First-principles data

| Crystal | Space group | measured | Method | V/N [Å^3/atom] |
|---|---|---|---|---|
| orthorhombic ZnGeN2 | Pna21 | volume = 11.40 Å³/atom (diffraction) | revPBE | 12 |